Calculations on orthorhombic CuHgSI [Pna21, orthorhombic] with HSE06 yield a calculated electronic band gap of 1.75 eV.

With PBEsol, we obtain for Th2RuN2 [I4/mmm] a calculated electronic band gap of 0.00 eV.

Calculations on a 2D sheet of NbSeTe with SCAN (remark: doubtful) yield a work function φ of 5.02 eV.

Calculations on rhombohedral LuYBi2O6 [R3, rhombohedral] with r²SCAN+D4 yield a ΔEf of -2.58 eV atom⁻¹.

Calculations on O substituting for N in Hf2N2S [P63/mmc] (1 in 12) with MACE-MPA-0 (machine-learned potential) yield a ΔE_sub of -2.13 eV.

Calculations on cubic Ba2InVO6 [Fm-3m, cubic] with PBEsol yield a min. optical phonon freq. at Γ (imag. as negative) of 93.20 cm^-1, a mean phonon thermal conductivity κph at a temperature of 300 K of 4.349 W/mK and a κl,avg (300 K, no isotope scattering) of 4.355 W/mK.

Calculations on rhombohedral Ca3(BO3)2 (tricalcium diborate) [R-3c, rhombohedral] with DD-r²SCANH yield a calculated electronic band gap of 8.68 eV.

Calculations on Sn2SeBr2 [Pmn21] with r²SCAN+rVV10 yield a density ρ of 5.10 g/cm³ and a crystal binding energy relative to isolated atoms of 3.12 eV atom⁻¹.

With GFN1-xTB (tight binding), we obtain for monoclinic In3Ga5N8 [Pm, monoclinic] (+0.5% biaxial strain in the (001) plane) a V/N of 14.4 Å³ per atom.

Calculations on rhombohedral LiAl(CO3)2 [R-3, rhombohedral] with r²SCAN+rVV10 yield a density ρ of 3.00 g/cm³, an energy above the lowest-energy combination of other phases of -65 meV atom⁻¹ and a crystal binding energy relative to isolated atoms of 5.93 eV atom⁻¹.

Calculations on monoclinic Ta3VO10 [Pm, monoclinic] (at 15 GPa) with r2SCAN yield a calculated electronic band gap of 1.90 eV.

With PET-MAD-S 1.6 (machine-learned potential), we obtain for trigonal Ga2PAs [P3m1, trigonal] (+1.5% biaxial strain in the (0001) plane) a strain energy of 4.776 meV atom⁻¹ and an average in-plane stress (σxx + σyy)/2 (tensile > 0) of 2.327 GPa.

Calculations on AlB2-type niobium diboride [P6/mmm, hexagonal] with PBEsol yield an elastic stiffness coefficient c33 of 466.4 GPa, an elastic stiffness coefficient c44 of 236.2 GPa, a maximum zone-centre vibrational frequency of the computational cell of 815.3 cm^-1, a Poisson's ratio (Hill) of 0.208, an aggregate compressional wave velocity VP of 9.249 km s⁻¹ and a speed of sound (shear waves, polycrystal) of 5.616 km s⁻¹.

Calculations on Li4LaAl8 [I4/mmm] with PBE yield a magnetic moment per atom of 0.00 Bohr magnetons per atom.

With r²SCAN+rVV10, we obtain for monoclinic Li2HfCl6 (lithium hexachlorohafnate) [C2/m, monoclinic] a magnetic moment per atom of 0.00 Bohr magnetons per atom.

With r2SCAN, we obtain for orthorhombic CaBe4O5 [Cmc21, orthorhombic] a ΔEf of -2.89 eV atom⁻¹.

Calculations on K6NaAuSe3 [P63mc] with a learned potential, quasi-harmonic to first order, on a structure that the potential relaxed and DFT didn't yield an αL (directional avg., 300 K, ML potential) of 28.6 10⁻⁶/K, a Grüneisen parameter γ at room temperature (MLIP) of 1.14, an αV KT (300 K, ML potential) of 1.44 MPa/K, a MLIP-predicted coefficient of thermal expansion αa at room temperature of 20.8 10⁻⁶/K, a b-axis CTE at room temperature (ML potential) of 20.8 10⁻⁶/K and a linear thermal expansion coefficient αc at room temperature calculated with a machine learning interatomic potential of 44.3 10⁻⁶/K.

With r2SCAN, we obtain for orthorhombic LaNiAl4 [Cmcm, orthorhombic] a ΔEf of -0.55 eV atom⁻¹.

With the RPA on the volume (on PBEsol's orbitals), we obtain for tetragonal Fr2PoI4Br2 [I4/mmm, tetragonal] a V_RPA of 43.44 Å³ per atom.

Calculations on trigonal Ca2OsH6 [P-3m1, trigonal] with r2SCAN yield a ΔEf of -0.56 eV atom⁻¹.

Calculations on rhombohedral Ag2BiTaO6 [R3, rhombohedral] with r2SCAN yield a density ρ of 8.22 g/cm³, an energy above the lowest-energy combination of other phases of 125 meV atom⁻¹ and a crystal binding energy relative to isolated atoms of 4.70 eV atom⁻¹.

Calculations on tetragonal InSc2GaN4 [I-4m2, tetragonal] (+4.5% shear strain between [100] and [001]) with PBE (remark: doubtful) yield a hole effective mass mh* harmonically averaged over directions of 0.436 m_e.

With PBE, we obtain for NaLa2RuO6 [P21/c] a maximum local magnetic moment of 1.49 μB, a saturation magnetisation μ_0M_s of 0.00 T and an energy by which FM order is favored over the best competing order of -16 meV per magnetic atom. Measurements on NaLa2RuO6 (P21/c) find an ordered moment of 1.87 μB (monoclinic double perovskite, for Ru, 4 K, neutron powder diffraction).

With AM05, we obtain for trigonal Si2GeSn [P3m1, trigonal] a calculated electronic band gap of 0.00 eV.

With r²SCAN+rVV10, we obtain for L-antimony(III) oxide fluoride a calculated Eg^dir of 3.86 eV.

With PET-MAD-S 1.6+D3(BJ) (machine-learned potential), we obtain for a sheet of CdCl2-type CdBr2 [R-3m] (1 layer) a cleavage energy Ecl of 0.24 J/m².

With r²SCAN, harmonic, we obtain for orthorhombic HoScO3 (holmium scandium oxide) [Pnma, orthorhombic] an ω_upper/ω_lower of the lowest phonon gap (r2SCAN, 1 if none) of 1.02, a r²SCAN maximum phonon frequency ω_max of 705 cm^-1, a lowest optical phonon frequency ω_opt(Γ) in r2SCAN (< 0 if imaginary) of 78 cm^-1, an average O-projected phonon frequency (r2SCAN) of 414 cm^-1, a one-dimensional root-mean-square displacement of oxygen at 298 K from r2SCAN of 0.083 Å and a one-dimensional root-mean-square displacement of oxygen at 0 K from r2SCAN of 0.0561 Å.

With r²SCAN+rVV10, we obtain for tetragonal KMgAs [P4/nmm, tetragonal] a ΔEf of -0.85 eV atom⁻¹.

Calculations on tetragonal RhHg2 [P4/mmm, tetragonal] with PBEsol with the coupling to phonons yield an electronic heat capacity coefficient γel of 2.55 mJ/(mol K²).

With HSE06, we obtain for orthorhombic KBa2SbO [Cmcm, orthorhombic] a calculated Eg^dir of 1.78 eV.

Calculations on cubic CuZr4S8 [F-43m, cubic] with PBE yield a magnetic moment per atom of 0.00 Bohr magnetons per atom.

Calculations on Pd2TeI2 [I41/amd] with r²SCAN+rVV10 yield a V/N of 40.9 Å³ per atom.